Na₅Ho₄Si₄O₁₆F in I4̄, no. 82; DFT-r2SCAN; pressure coefficient of the highest-frequency mode 6.4 cm-1/GPa; γi of the highest-frequency mode 0.80; minimum mode Grüneisen parameter for frequencies at or above 50 cm-1 0.37; modulus of volume elasticity 121 GPa
BaZnPF in P4/nmm, no. 129; DFT-r2SCAN; pressure coefficient of the highest-frequency mode 5.0 cm-1/GPa; γi of the highest-frequency mode 0.94; minimum mode Grüneisen parameter for frequencies at or above 50 cm-1 0.94; modulus of volume elasticity 60 GPa
Sb₂Se₃ in C2/m, no. 12; r²SCAN+rVV10; pressure coefficient of the highest-frequency mode 0.3 cm-1/GPa; γi of the highest-frequency mode 0.03; minimum mode Grüneisen parameter for frequencies at or above 50 cm-1 -0.17; modulus of volume elasticity 26 GPa; vs experiment: Sb2Se3 (Pnma): bulk modulus 32.7 GPa (powder, pressure-volume equation of state)
D019 Co₃Pt in P6₃/mmc, no. 194; DFT-r2SCAN; pressure coefficient of the highest-frequency mode 2.7 cm-1/GPa; γi of the highest-frequency mode 2.36; minimum mode Grüneisen parameter for frequencies at or above 50 cm-1 1.1; modulus of volume elasticity 229 GPa
orthorhombic BiVO₄; DFT-r2SCAN; pressure coefficient of the highest-frequency mode -2.5 cm-1/GPa; γi of the highest-frequency mode -0.24; modulus of volume elasticity 87 GPa; vs experiment: BiVO4 (C2/c): bulk modulus 150 GPa
Ag₂BiO₃ in Pnn2, no. 34; DFT-r2SCAN; pressure coefficient of the highest-frequency mode 10.4 cm-1/GPa; γi of the highest-frequency mode 2.14; modulus of volume elasticity 105 GPa
Ti₅B₆ in Cmmm, no. 65; DFT-r2SCAN; pressure coefficient of the highest-frequency mode 4.8 cm-1/GPa; γi of the highest-frequency mode 1.30; minimum mode Grüneisen parameter for frequencies at or above 50 cm-1 0.83; modulus of volume elasticity 225 GPa
AsTe in Fm3̄m, no. 225; r²SCAN+rVV10; pressure coefficient of the highest-frequency mode 5.8 cm-1/GPa; γi of the highest-frequency mode 2.80; minimum mode Grüneisen parameter for frequencies at or above 50 cm-1 2.8; modulus of volume elasticity 71 GPa
Sr₆Mg₂₃ in Fm3̄m, no. 225; DFT-r2SCAN; pressure coefficient of the highest-frequency mode 13.0 cm-1/GPa; γi of the highest-frequency mode 1.42; minimum mode Grüneisen parameter for frequencies at or above 50 cm-1 0.8; modulus of volume elasticity 30 GPa
Co₂FeAl in Fm3̄m, no. 225; DFT-r2SCAN; pressure coefficient of the highest-frequency mode 2.8 cm-1/GPa; γi of the highest-frequency mode 1.58; minimum mode Grüneisen parameter for frequencies at or above 50 cm-1 1.58; modulus of volume elasticity 203 GPa
IrPdB in Fdd2, no. 43; DFT-r2SCAN; pressure coefficient of the highest-frequency mode 3.8 cm-1/GPa; γi of the highest-frequency mode 1.30; minimum mode Grüneisen parameter for frequencies at or above 50 cm-1 1.2; modulus of volume elasticity 248 GPa
pyrite-type RuS₂; DFT-r2SCAN; pressure coefficient of the highest-frequency mode 3.5 cm-1/GPa; γi of the highest-frequency mode 1.51; minimum mode Grüneisen parameter for frequencies at or above 50 cm-1 0.89; modulus of volume elasticity 183 GPa
BiS₂ in C2/m, no. 12; r²SCAN+rVV10; pressure coefficient of the highest-frequency mode 5.9 cm-1/GPa; γi of the highest-frequency mode 0.39; minimum mode Grüneisen parameter for frequencies at or above 50 cm-1 -0.7; modulus of volume elasticity 33 GPa; vs experiment: bulk modulus 35.5 GPa (monoclinic high-pressure phase, powder XRD in diamond anvil cell)